Within r²SCAN+U, cubic nickel iodine boracite (Ni₃B₇O₁₃I) is found to have a Cv(50 K) of 43 J/(mol K), a Cv(100 K) of 106 J/(mol K), a Cv(200 K) of 228 J/(mol K), a Cv(298 K) of 324 J/(mol K), a Cv(600 K) of 487 J/(mol K) and a Cv(1000 K) of 552 J/(mol K).
alpha-MnTe (P63/mmc) was studied in r²SCAN+rVV10, where its S_vib(50 K) equals 12.6 J/(mol K), its S_vib(100 K) equals 35.2 J/(mol K), its S_vib(200 K) equals 65.8 J/(mol K), its S_vib(298 K) equals 84.8 J/(mol K), its S_vib(600 K) equals 119.2 J/(mol K) and its S_vib(1000 K) equals 144.6 J/(mol K). Experiment gives it a standard entropy of 22.4 cal/(mol K) (298 K).
Sr₃CaSe₄ (Cmmm) was studied in r²SCAN+rVV10, where its S_vib(50 K) equals 36.0 J/(mol K), its S_vib(100 K) equals 116.8 J/(mol K), its S_vib(200 K) equals 234.4 J/(mol K), its S_vib(298 K) equals 310.4 J/(mol K), its S_vib(600 K) equals 447.2 J/(mol K) and its S_vib(1000 K) equals 548.8 J/(mol K).
TaCu (Pmmn) was studied in DFT (r2SCAN), where its E_above_hull equals 94 meV per atom, its cohesion energy equals 5.84 eV/atom, its D(EF) equals 0.43 per eV per atom, its unrenormalised electronic heat capacity coefficient equals 2.04 mJ/(mol K²), its crystallographic density Dx equals 13.53 g cm⁻³ and its formation enthalpy with spin-orbit coupling equals 0.086 eV/atom.
Within r²SCAN+rVV10, glassy SiN (atomic ratio Si:N = 93:7, ρ = 2.479 g/cm³) (remark: a learned potential made the glass) is found to have a vibrational contribution to the entropy at 300 K of 2.35 k_B per atom and a ZPE of 64.2 meV per atom.
ScRhAuZn (I-4m2) was studied in DFT (r2SCAN), where its E_above_hull equals 69 meV per atom, its cohesion energy equals 4.30 eV/atom, its D(EF) equals 0.32 per eV per atom, its unrenormalised electronic heat capacity coefficient equals 3.00 mJ/(mol K²), its crystallographic density Dx equals 10.75 g cm⁻³ and its formation enthalpy with spin-orbit coupling equals -0.722 eV/atom.
NiRh5 (Pmmm) was studied in DFT (r2SCAN), where its E_above_hull equals 25 meV per atom, its cohesion energy equals 5.29 eV/atom, its D(EF) equals 1.24 per eV per atom, its unrenormalised electronic heat capacity coefficient equals 17.52 mJ/(mol K²) and its crystallographic density Dx equals 11.92 g cm⁻³.
Within r²SCAN+rVV10, C4H6O7Sr (P21) is found to have a S_vib(50 K) of 23 J/(mol K), a S_vib(100 K) of 72 J/(mol K), a S_vib(200 K) of 162 J/(mol K), a S_vib(298 K) of 238 J/(mol K), a S_vib(600 K) of 419 J/(mol K) and a S_vib(1000 K) of 592 J/(mol K).
Within DFT (r2SCAN), SrAg₄Sb₂ (R3̄m) is found to have an E_above_hull of 14 meV per atom, a cohesion energy of 2.99 eV/atom, a D(EF) of 0.12 per eV per atom, an unrenormalised electronic heat capacity coefficient of 2.03 mJ/(mol K²), a crystallographic density Dx of 7.68 g cm⁻³ and a formation enthalpy with spin-orbit coupling of -0.362 eV/atom.
LaAuSb (P6₃/mmc) was studied in r²SCAN+rVV10, where its 300 K volume equals 26.97 Å^3/atom, its density ρ at T = 300 K equals 9.39 g cm⁻³, its static-lattice bulk modulus equals 72 GPa, its bulk modulus (0 K) equals 72 GPa, its bulk modulus (300 K) equals 69 GPa and its Cp(300 K) equals 75.0 J/(mol K). When it is measured, the volume is 26.13 Å³/atom (295 K, diffraction).
SrAgBi (Pnma) was studied in r²SCAN+rVV10, where its E_above_hull equals 6 meV per atom, its cohesion energy equals 3.26 eV/atom, its D(EF) equals 0.009 per eV per atom, its unrenormalised electronic heat capacity coefficient equals 0.06 mJ/(mol K²), its crystallographic density Dx equals 7.81 g cm⁻³ and its formation enthalpy with spin-orbit coupling equals -0.687 eV/atom.
melt-quenched amorphous W–Ta–B (55 at.% W, 5 at.% Ta and 40 at.% B) was studied in DFT (r2SCAN) (remark: a learned potential made the glass), where its total DOS at the Fermi level equals 0.39 per eV per atom and its band-structure Sommerfeld coefficient γ_band equals 1.12 ×10⁻⁴ k_B/K per atom.
La₈CoNiRu₂ (P2/m) was studied in DFT (r2SCAN), where its E_above_hull equals 60 meV per atom, its cohesion energy equals 4.63 eV/atom, its D(EF) equals 0.71 per eV per atom, its unrenormalised electronic heat capacity coefficient equals 20.0 mJ/(mol K²) and its crystallographic density Dx equals 6.28 g cm⁻³.
Within DFT (r2SCAN), Ta4InAlC2 (P-6m2) is found to have an E_above_hull of 39 meV per atom, a cohesion energy of 7.15 eV/atom, a D(EF) of 0.38 per eV per atom, an unrenormalised electronic heat capacity coefficient of 7.20 mJ/(mol K²), a crystallographic density Dx of 12.41 g cm⁻³ and a formation enthalpy with spin-orbit coupling of -0.525 eV/atom.
Cu₂AuSnSe₄ (I4̄2m) was studied in DFT (r2SCAN), where its E_above_hull equals 55 meV per atom, its cohesion energy equals 3.32 eV/atom, its D(EF) equals 0.51 per eV per atom, its unrenormalised electronic heat capacity coefficient equals 9.52 mJ/(mol K²), its crystallographic density Dx equals 6.64 g cm⁻³ and its formation enthalpy with spin-orbit coupling equals -0.246 eV/atom.
Within DFT (r2SCAN), Tm₂CdS₄ thiospinel is found to have a Cv(50 K) of 50.4 J/(mol K), a Cv(100 K) of 102.9 J/(mol K), a Cv(200 K) of 148.4 J/(mol K), a Cv(298 K) of 161.7 J/(mol K), a Cv(600 K) of 171.5 J/(mol K) and a Cv(1000 K) of 173.6 J/(mol K).